Computed values

r²SCAN shifted to the HSE06 gap predicts that post-perovskite sodium zinc fluoride [Cmcm, #63] has a long-wavelength limit of the optical refractive index n∞ of 1.45, an ε∞ of 2.09, an index of refraction at 589 nm of 1.45, a Δn (long-wavelength limit) of 0.013, a birefringence at 589 nm of 0.013 and an Abbe number (νd) of 94. Measurements on NaZnF3 (Pnma) find a refractive index of 1.44 (powder, at 589 nm, grain immersion in white light).
r²SCAN predicts that Ag₃Cd₂PuO₆ [C2/m, #12] has a m*_DOS (electrons) of 19 mₑ, a NC (300 K) of 2.1e+21 cm⁻³, an energy separation to the next conduction band of the same spin of 0.34 eV, a hole eff. mass of 1.8 mₑ, a mdh* of 2.1 mₑ and a 300 K effective density of valence-band states NV of 7.8e+19 cm⁻³.
r²SCAN predicts that CaMnSn(001) surface [P4/nmm, #129] (outermost layer Ca, subsurface Sn) has an outward displacement of the outermost Ca atoms relative to the slab centre of -0.11 Å.
r²SCAN predicts that Pb₂YSbO₆ [C2/m, #12] has a ∂Eg/∂p of -8.7 meV/GPa, a theoretical volume deformation potential of the band gap aV of 1.21 eV, a theoretical hydrostatic deformation potential of the lowest direct gap (dE/d ln V) of 1.10 eV and a bulk modulus of 139 GPa.